DFT results

| Formula | Space group | Case | Method | Remark | Result | expt. |
|---|---|---|---|---|---|---|
| Si–28% Ge alloy with gallium doping of 10^19.91 cm⁻³, grown at 760 °C under a hydrogen partial pressure of 10^−1 bar and post-annealed at 300 °C | - | - | HSE (25% exact exchange in Si, 33% in Ge) defect energies with mass action | - | log10 of the holes per cm³ 19.91; log10 of the solubility per cm³ 19.67; supersaturation 0.104 eV | - |
| AsNF₈ | P1, No. 1 | - | r²SCAN+D4 | - | calculated band gap 5.95 eV | - |
| zinc-blende cadmium(II) sulfide | - | (110)-oriented surface, film 12.6 angstroms in thickness | PET-MAD-S 1.6+D3(BJ) (machine-learned potential) | - | surface energy 0.58 J/m2 | - |
| defect chalcopyrite zinc aluminum telluride | - | - | r²SCAN+rVV10 | - | volume 30.4 Å³/atom | - |
| tetragonal titanium dihydride | - | - | PBE | - | density of states within about 0.2 eV of the Fermi level 0.379 states/eV per atom | - |
| CuZn₄PS₃ | P3m1, No. 156 | - | r2SCAN | or more | hole mass in the heaviest direction 50 mₑ | - |
| NaMnGa₂As | P4/nmm, No. 129 | - | PBE | - | largest atomic moment 3.40 μB; magnetisation 0.00 T; size of the spin polarisation at Fermi level 0.0 %; lead of parallel spins over the best other order -294 meV per magnetic atom | - |
| Li₃NdSb₂ | P3̄m1, No. 164 | - | PBE | - | density 5.06 g/cm³; energy above competing phases -27 meV/atom; states at Fermi level 0.06 per eV per atom | - |
| KVBr₃ | P6₃/m, No. 176 | - | r2SCAN | - | density 3.69 g/cm³; cohesive energy 3.48 eV/atom | - |
| LiSiBO₄ | I4̄, No. 82 | - | r2SCAN | - | volume 9.4 Å³/atom | volume = 9.29 Å³/atom (diffraction) |
| monoclinic soda ash | - | - | HSE06 | - | volume 11.6 Å³/atom | volume = 11.39 Å³/atom (110 K, diffraction) |
| CsRb₂Cl₃ | P3̄m1, No. 164 | - | PBEsol | - | bulk modulus 19 GPa | - |
| barium nickelate (BaNiO₃) | Pnma, No. 62 | - | PBE | - | density 5.88 g/cm³; cohesive energy 4.90 eV/atom | - |
| TmMg5In3 | Amm2 | - | r2SCAN | - | formation energy -0.22 eV/atom | - |
| TaB₂Se₄ | P3m1, No. 156 | - | r²SCAN with spin-orbit coupling | - | mean spin splitting at the Fermi level in r2SCAN 211 meV | - |
| rock-salt strontium sulphide | - | P = 4 GPa | PBEsol | without LO-TO splitting | highest zone-center phonon 212 cm-1 | SrS (Fm-3m) at ambient pressure: zone-centre TO phonon = 185 cm⁻¹ |